Calculated properties

Q: What does HSE06 give for Cd5HgS3TeSe2 (space group Cm) (-2.4% biaxial strain parallel to (001))?
A: The calculated E_g^dir is 0.995 eV, the strain energy is 7.569 meV/atom and the mean biaxial stress (tension positive) is -1.702 GPa.

Task: estimate the HSE06 result for potassium hexafluoroplatinate(V) (space group R-3).
Answer: calculated smallest direct gap 1.34 eV

Task: estimate the r2SCAN+rVV10 result for Fe2Ga2Se5 (space group C2/m).
Answer: shear modulus μ 21 GPa and tensile modulus 53 GPa

Task: estimate the SevenNet-l3i5 (machine-learned potential) result for Mo4Mn5CrFe2 (space group C2/m).
Answer: VRH shear modulus G 75.92 GPa, Hill Young's modulus E_H 202.9 GPa, Poisson's ratio ν_H in the Hill approximation 0.337, speed of sound (longitudinal, polycrystalline) 5.798 km s⁻¹, shear sound speed (polycrystalline) 2.877 km s⁻¹ and Debye temperature (elastic) 415.3 K

Q: What does r2SCAN+U+rVV10 give for K3Mo2Br9 (space group P6_3/m)?
A: The ⟨q_Bader⟩(K) is 0.87 e, the ⟨q_Bader⟩(Mo) is 1.50 e and the ⟨q_Bader⟩(Br) is -0.62 e.

Task: estimate the r2SCAN result for amorphous Fe54Co34Zr12 (remark: a learned potential made the glass; some cells are partly ordered).
Answer: harmonic heat capacity at 100 K 0.231 J/(g K), harmonic heat capacity at 150 K 0.308 J/(g K), harmonic heat capacity at 200 K 0.346 J/(g K), harmonic heat capacity at 250 K 0.366 J/(g K), harmonic heat capacity at 300 K 0.378 J/(g K) and harmonic heat capacity at 400 K 0.391 J/(g K)

Task: estimate the r2SCAN result for K3Sc2NpS6 (space group C2/m).
Answer: first-neighbor distance r(Sc–S) 2.64 angstrom, first-neighbor distance r(Np–S) 2.80 angstrom and first-neighbor distance r(K–S) 3.09 angstrom

Q: What does r2SCAN give for ThRh2Ga (space group P63/mmc)?
A: The mean atomic volume is 18.8 Å³/atom.

Task: estimate the r2SCAN+rVV10 result for an Au(111)/zircon-structured ScPO4(100) stack (remark: this method failed a lab check: a work of adhesion's change between two substrates).
Answer: interfacial cleavage energy 0.48 J m⁻², work of adhesion W_ad (at most 2γ_metal) 0.48 J m⁻² and contact angle 128 deg

Task: estimate the r2SCAN result for Cs4H4Te2O10·10H2O (space group P-1).
Answer: E_f -1.21 eV/atom

Q: What does r2SCAN give for double perovskite Sr2InOsO6?
A: The Pugh's ductility index (B/G) is 2.33, the speed of sound (longitudinal) is 5.94 km s⁻¹, the shear-wave speed c_s is 3.10 km s⁻¹, the Debye velocity is 3.47 km s⁻¹, the Debye temperature is 438 K and the glass limit of κ_lat is 1.2 W m⁻¹ K⁻¹.

Q: What does r2SCAN+rVV10 give for TaSi2(0001)/Sr2NI(0001) (remark: this method failed a lab check: work of separation)?
A: The work of separation (WoS) is 0.526 J m⁻².

Q: What does r2SCAN and r2SCAN+rVV10 give for Ca3Sb2 (space group Pnma)?
A: The ε_inf is 8.93, the vibrational part of the static dielectric constant is 7.53, the index of refraction (n) is 2.99, the double refraction is 0.082, the sub-gap reflectivity R is 0.249 and the electronic polarizability volume is 27.6 Å³ per formula unit.

Task: estimate the PBEsol result for Fe3Co3Pt2 (space group Pmm2) (1/1 superlattice).
Answer: mean atomic volume 12.0 Å³/atom

Task: estimate the r2SCAN result for Li3SbTe4 (space group I-42m) (remark: doubtful).
Answer: average high-frequency dielectric constant 6.800 and directionally averaged long-wavelength refractive index 2.608

Task: estimate the r2SCAN+rVV10 result for Fe(110)/trigonal Si3N4(10-10) (remark: this method failed a lab check: work of separation).
Answer: work of separation (WoS) 2.98 J m⁻²

Task: estimate the r2SCAN result for BaRh2O6 (space group P-31m).
Answer: magnetization M 0.00 μB per atom

Task: estimate the PBEsol result for GeSnTeSe (space group Cm).
Answer: Debye temperature (elastic) 197.2 K

Task: estimate the HSE06 with spin–orbit coupling result for TeSe3O (space group P1).
Answer: ratio of electrical conductivity to relaxation time at 900 K without doping 0.00020 ×10¹⁸ per Ω m s

Task: estimate the r2SCAN result for Ta4WGeB2 (space group I4/mcm).
Answer: absolute value of the nuclear quadrupole coupling constant of boron 0.701 MHz and position of the highest-frequency peak in the boron NQR spectrum 0.351 MHz

Task: estimate the r2SCAN+rVV10 result for FrGdPo2 (space group R-3m).
Answer: energy above the convex hull 0.0 meV/atom, D_calc 7.71 g/cm^3 and E_form (SOC) -1.249 eV/atom

Q: What does r2SCAN+rVV10 give for a (111) slab of double perovskite Cs2AgAsCl6?
A: The surface energy γ is 0.31 J m⁻².

Task: estimate the r2SCAN+D3(BJ) result for a barium atom occupying an yttrium lattice site (BaY) (site 2 of 2) in CaY2ZrO6 (space group R3) (1 of 8 replaced).
Answer: energy of substitution 5.16 eV

Q: What does r2SCAN give for Ca2Pd3Ag (space group P63/mmc)?
A: The absolute value of the nuclear quadrupole coupling constant of palladium is 166 MHz, the position of the highest-frequency peak in the palladium NQR spectrum is 49.6 MHz, the principal component of the electric field gradient at the silver site is -11.5 ×10²¹ V/m² and the EFG asymmetry parameter η at the Ag site is 0.00.

Task: estimate the r2SCAN result for ScZr2InC (space group P4/mmm).
Answer: mean atomic volume 18.9 Å³/atom

Q: What does r2SCAN give for alpha-quartz beryllium fluoride (space group P3_121)?
A: The principal component of the electric field gradient at the beryllium site is 0.036 ×10²¹ V/m², the EFG asymmetry parameter η at the Be site is 0.64, the absolute value of the nuclear quadrupole coupling constant of beryllium is 0.046 MHz, the position of the highest-frequency peak in the beryllium NQR spectrum is 0.025 MHz, the principal component of the electric field gradient at the fluorine site is 10.0 ×10²¹ V/m² and the EFG asymmetry parameter η at the F site is 0.23.

Q: What does r2SCAN give for Sr3Sc2O6 (space group I4/mmm)?
A: The CBM effective mass is 1.30 m₀.

Q: What does r2SCAN+rVV10 give for amorphous Al39Hf25Sr21Y15 oxide (remark: a learned potential made the glass)?
A: The mean Z*_Al is 2.71 e, the mean Z*_Hf is 4.45 e, the mean Z*_O is -2.14 e, the mean Z*_Sr is 2.52 e and the mean Z*_Y is 3.65 e.

Task: estimate the r2SCAN result for LiBa4Mo2N7 (space group P2/c).
Answer: mean atomic volume 18.4 Å³/atom
Measurements on LiBa4Mo2N7 (P2/c) find a volume of 18.27 Å³/atom (diffraction).

Task: estimate the r2SCAN result for a (001) slab of silver zinc pyrophosphate (space group P4_2/mnm) (top layer half a plane of Ag, then 7 O, from the bulk band edges).
Answer: surface ionization energy 5.43 eV

Q: What does r2SCAN give for Y3Ni3Ge (space group C2/m)?
A: The imaginary dielectric function ε_2 (interband only) at 3 eV is 10 and the imaginary dielectric function ε_2 (interband only) at 5 eV is 6.5.

Q: What does r2SCAN give for V3Al2 (space group C2/c)?
A: The imaginary dielectric function ε_2 (interband only) at 3 eV is 18 and the imaginary dielectric function ε_2 (interband only) at 5 eV is 7.1.